| Compound | Space group | System | Theory | Result | experimental value |
|---|---|---|---|---|---|
| Mn2VSn | Fm-3m | - | r²SCAN | density 7.25 g/cm³; energy above competing phases -42 meV/atom; cohesive energy 3.78 eV/atom; states at Fermi level 0.19 per eV per atom | - |
| hcp Mg | P6_3/mmc | +1.5% biaxial strain in the (10-10) plane | PET-OMAD-S (machine-learned potential) | lowest optical phonon at the zone centre (negative if imaginary) 118.5 cm⁻¹ | - |
| TlRaCoF6 | F-43m | - | r2SCAN+U | magnetic moment 0.00 μB per atom | - |
| BaCrH3 | Pm-3m | - | r2SCAN+rVV10 | density 4.78 g/cm³; cohesive energy 2.92 eV/atom; states at Fermi level 0.195 per eV per atom | - |
| InAlN2 | P3m1 | -3.6% biaxial strain in the (10-10) plane | PBEsol | lattice constant c 5.258 Å; density 5.700 g/cm³; mean distance to the nearest neighbour 1.922 Å; shortest distance from N to its first shell of neighbours 1.837 Å; longest distance from N to its first shell of neighbours 2.134 Å; strain normal to the (10-10) plane 3.058 % | - |
| LaB2N3 | P-62m | - | HSE06 | calculated least direct gap 2.53 eV | - |
| pyrite-type PtSb2 | Pa-3 | - | PBEsol | volume 22.5 Å³ per atom | volume 22.28 Å³/atom (diffraction) |
| K3VO4 | I-42m | - | HSE06 | calculated band gap 5.19 eV | - |
| zinc-blende ZnS | - | +3% biaxial strain in the (001) plane, other dimensions held | PBEsol | electron effective mass 0.16 electron masses | unstrained ZnS (zincblende, F-43m): electron mass 0.34 m_e (average mass at zone centre) |
| GaAl2As3 | I-4m2 | - | PET-OMAD-S+D3(BJ) (machine-learned potential) | mean lattice thermal conductivity at 300 K 33.46 W/(m K); lattice thermal conductivity across the c axis at 300 K 36.38 W/(m K); mean lattice thermal conductivity at 300 K with a single isotope of each element 33.75 W/(m K) | - |
| LiC | Immm | -0.8% biaxial strain in the (001) plane | LDA | calculated smallest direct gap 3.243 eV | - |
| LiBF4 | Pmn2_1 | - | r²SCAN | formation energy -3.17 eV per atom | LiBF4 (P3121): formation enthalpy -1876 kJ/mol (298 K) |
| KLi6I7 | Cmc2_1 | - | r2SCAN+rVV10 | formation energy -1.39 eV per atom | - |
| AcSbTe | Pnma | - | r2SCAN+rVV10 | formation energy -1.50 eV per atom | - |
| Mn3(AsO4)2 | C2/m | - | r2SCAN+U | density 4.83 g/cm³ | - |
| Cu2BeSiSe4 | I-4 | - | HSE06 | calculated band gap 2.37 eV | - |